Simulation summary

r²SCAN with HSE06 band edges run on monoclinic ZrO2 (space group P21/c), S on O's site, site 4e at 0.43 0.17 0.66, in the growth that favours it most (remark: further charges may be stable) finished: formation energy for E_F in the middle of the band gap = 2.10 eV
r²SCAN run on Co2IrPd (space group P4/mmm) finished: interband contribution to ε_2 at 3 eV = 14, interband contribution to ε_2 at 5 eV = 6.3
r²SCAN+U run on K2Cu3Ge4SiO14 (space group P-1) finished: V/N = 13.2 A^3/atom
r²SCAN run on BaY2ZnO5 (space group Pnma) finished: minimum Zn–O interatomic distance = 1.97 Å, minimum Y–O interatomic distance = 2.29 Å, minimum Ba–O interatomic distance = 2.70 Å
r²SCAN run on NbPdZn (space group Cmcm) finished: elastic constant C44 = 45.2 GPa, elastic constant C55 = 88.5 GPa, elastic constant C66 = 97.4 GPa
HSE06, as a correction to r²SCAN+rVV10 run on MgNiIn4Al4F30(001) (space group P-1) (remark: about 0.5 eV less on a face of like energy; a learned potential puts a cut that couldn't be used 0.09 J/m² lower) finished: surface ionisation energy calculated with HSE06 = 12.36 eV, E_vac − E_C (HSE06) = 8.44 eV
r²SCAN run on YAu2Ge2 (space group I4/mmm) finished: Re(ε) at 633 nm = 3.0, absorptive part ε_2 of the complex permittivity for 633 nm light = 17
Boltzmann equation in r²SCAN+rVV10 run on Be3SiSb2Te2 (space group P-4m2), temperature: 300 finished: average κ_lat (r2SCAN+vdW, 300 K) = 58.5 W/m·K, lattice thermal conductivity along the least conductive direction at room temperature (BTE, r2SCAN) = 45.17 W/m·K, κ_ph anisotropy ratio (max/min, 300 K, r2SCAN-BTE) = 1.44, mean phonon Γ/ω at room temperature (r2SCAN BTE) = 0.22 %, off-diagonal share of the lattice thermal conductivity at room temperature from r2SCAN Boltzmann transport = 0.07 %
r²SCAN run on Zr4NiN2(100) (space group Cmcm), Zr4NiN2-terminated, with Zr4NiN2 beneath finished: displacement of surface nickel atoms away from the middle of the slab = 0.07 Å, displacement of surface nitrogen atoms away from the middle of the slab = -0.16 Å
r²SCAN+rVV10 run on Fe2TaTe3 (space group P21/m) finished: elastic constant C11 = 40.5 GPa, elastic constant C12 = 14.9 GPa, elastic constant C13 = 21.8 GPa, elastic constant C22 = 84.5 GPa, elastic constant C23 = 22.0 GPa, elastic constant C33 = 89.1 GPa
r²SCAN run on Ca5Bi3O12 (space group P-62m), (10-10) surface, ending in O over O and CaBi finished: displacement of surface oxygen atoms away from the middle of the slab = -0.16 Å
r²SCAN+rVV10 run on C16H13BF2O3 (space group P-1) finished: B-site V_zz = 0.32 ×10²¹ V/m², EFG asymmetry (B) = 0.44, magnitude of e²qQ/h at the B site = 0.316 MHz, highest B NQR frequency = 0.163 MHz
GGA-PBEsol run on Cd5STe4 (space group I-4m2) (remark: without LO-TO splitting) finished: ω_max(Γ) = 231 cm-1
r²SCAN+D4 run on rhombohedral GaF3 finished: V/N = 11.3 A^3/atom [observed: volume = 11.77 Å³/atom (293 K, diffraction)]
r²SCAN run on TiMnSi2 (space group Pbam), (010) surface, ending in half a plane of Mn over 2 Ti finished: surface energy = 2.07 J/m^2
r²SCAN+rVV10 run on Fd-3m MgCu2(100) on Fm-3m LuS(100) finished: ideal work of separation = 1.68 J/m^2, shortest film–substrate distance = 2.46 Å, contact potential across the interface = 1.91 eV
HSE06 with spin–orbit coupling run on scheelite-type YVO4, electrons in the conduction band finished: 300 K Seebeck coefficient when doped to 1e+18 carriers per cubic centimeter = -726 μV/K, 300 K Seebeck coefficient when doped to 1e+19 carriers per cubic centimeter = -528 μV/K, 300 K Seebeck coefficient when doped to 1e+20 carriers per cubic centimeter = -332 μV/K, 300 K Seebeck coefficient when doped to 1e+21 carriers per cubic centimeter = -158 μV/K
r²SCAN run on Eu2YbCoC4 (space group C2/m) finished: average Bader charge of Eu = 1.39 e, average Bader charge of Yb = 1.39 e, average Bader charge of Co = -0.31 e, average Bader charge of C = -0.97 e
r²SCAN with spin–orbit coupling run on BaSrSn (space group Pnma) (remark: The undoped crystal's own electrons and holes change the coefficient by 10 μV/K or more up to 10¹⁹ per cm³ at 600 K and up to 10²⁰ at 900 K, and the second set's often at heavier doping and lower temperature too. Those values, of which some even have their sign reversed, hang on the gap, and on giving electrons and holes the same relaxation time. r2SCAN usually makes a gap too narrow. HSE06 gives these bands a gap of 0.33 eV) finished: σ/τ at zero doping and T = 300 K = 0.0049 ×10¹⁸ per Ω m s, σ/τ at zero doping and T = 600 K = 0.27 ×10¹⁸ per Ω m s, σ/τ at zero doping and T = 900 K = 1.3 ×10¹⁸ per Ω m s
r²SCAN with spin–orbit coupling run on V8Mn2Fe (space group C2/m) finished: MAE/V = 0.086 MJ/m³, MAE = 0.011 meV per magnetic atom
r²SCAN+U run on La2NiPtO6 (space group C2/m) (remark: elastically unstable) finished: elastic constant C11 = 248 GPa, elastic constant C12 = 105 GPa, elastic constant C13 = 143 GPa, elastic constant C22 = 261 GPa, elastic constant C23 = 143 GPa, elastic constant C33 = 265 GPa
r²SCAN run on Sc2InAlN4 (space group P3m1), at 4 GPa (remark: doubtful: the cell's symmetry or starting geometry may have kept it from a lower structure; without LO-TO splitting) finished: ω_max(Γ) = 761 cm-1
r²SCAN run on Mg(HSO4)2 (space group P2_1/c) finished: elastic constant C46 = 1.1 GPa
r²SCAN run on Ba2Pd4Al3 (space group Cmce) finished: hyperbolic window width = 0.00 eV, mean interband ε″ (800–2500 nm) = 38